DFT results

Pb2STe [R3m, No. 160], +1% (0001) biaxial strain
functional: GGA-PBEsol
atomic volume: 29.6 Å³ per atom

Mg2HfAs [Pmm2, No. 25]
functional: r²SCAN+rVV10
atomic volume: 21.0 Å³ per atom

NiRh3Ge [Cmcm, No. 63]
functional: r²SCAN
atomic volume: 13.1 Å³ per atom

Cs3Ag2Br2Cl3 [I4/mmm]
functional: r²SCAN+rVV10
atomic volume: 36.0 Å³ per atom

CoPS [P213]
functional: r²SCAN
atomic volume: 13.1 Å³ per atom

La2Ir3CuGa4 [P-4m2]
functional: r²SCAN
atomic volume: 18.9 Å³ per atom

Y2Sc2Sn2N [I4/mmm, No. 139]
functional: DFT-LDA
atomic volume: 20.9 Å³ per atom

C4H4TlI3N2 [P-1, No. 2]
functional: r²SCAN+D3(BJ)
atomic volume: 20.7 Å³ per atom

Ba2IrPtSn4 [Amm2, No. 38]
functional: r²SCAN
atomic volume: 27.1 Å³ per atom

Ta4TiAl3 [Fmmm]
functional: optPBE-vdW
atomic volume: 17.2 Å³ per atom

Y5Pd4Si6 [Immm, No. 71]
functional: r²SCAN
atomic volume: 18.8 Å³ per atom

GeBr3 [R-3, No. 148]
functional: HSE06+D3
atomic volume: 38.7 Å³ per atom

Sr2AlNbO6 [Fm-3m], +0.8% uniaxial strain along [110]
functional: PET-OMat-S (machine-learned potential)
atomic volume: 12.3 Å³ per atom

CuAs2O6 [C2/c, No. 15]
functional: r²SCAN+U
atomic volume: 9.9 Å³ per atom

LaNiZn2Ga [P4/mmm, No. 123]
functional: r²SCAN
atomic volume: 19.2 Å³ per atom

SrW2O6 [C2/m, No. 12]
functional: HSE
atomic volume: 14.0 Å³ per atom

MgPdAgIn [F-43m, No. 216]
functional: MS-B86bl
atomic volume: 17.6 Å³ per atom

orthorhombic potassium tetrathioantimonate
functional: rVV10
atomic volume: 28.6 Å³ per atom
observed: volume = 29.12 Å³/atom (diffraction)

Zr(S0.7435O0.2565)2 [P-3m1, No. 164], randomly mixed alloy
functional: r²SCAN+rVV10
atomic volume: 21.6 Å³ per atom

SnTa2O6 [C2/c]
functional: HSE
atomic volume: 13.0 Å³ per atom
observed: SnTa2O6 (Cc): volume = 12.85 Å³/atom (diffraction)

Cu2SnSTeSe [P2_1, No. 4]
functional: GGA-PBEsol
atomic volume: 23.3 Å³ per atom

Ti2TcNiCuGa [P3m1, No. 156]
functional: r²SCAN
atomic volume: 13.6 Å³ per atom

W2RuAl3 [P6_3/mmc, No. 194]
functional: MACE-MPA-0 (machine-learned potential)
atomic volume: 14.5 Å³ per atom

Sr3Cu2O7 [I4/mmm]
functional: r²SCAN
atomic volume: 12.2 Å³ per atom

FrWCl7 [P2_1, No. 4]
functional: r²SCAN
atomic volume: 32.0 Å³ per atom

Hf2Te [C2/m], +1% biaxial strain in the (001) plane
functional: r²SCAN
atomic volume: 24.4 Å³ per atom

IrPtSi2 [Pmn2_1, No. 31]
functional: SevenNet-l3i5 (machine-learned potential)
atomic volume: 15.0 Å³ per atom

ZrSeHI [Cm]
functional: HSE06+D3
atomic volume: 20.7 Å³ per atom

Ca2CuN2 [C2/m]
functional: MACE-MPA-0 (machine-learned potential)
remark: doubtful: it relaxed to a cell whose proportions differ from the given one's by over 8%
atomic volume: 16.3 Å³ per atom

Tl2MnSiTe4 [I-42m, No. 121]
functional: GAM
atomic volume: 36.2 Å³ per atom

PbBeZn2Te4 [P3m1, No. 156]
functional: PET-OMat-S+D3(BJ) (machine-learned potential)
atomic volume: 30.0 Å³ per atom

ZnGaPS [R3m, No. 160]
functional: r²SCAN
atomic volume: 20.0 Å³ per atom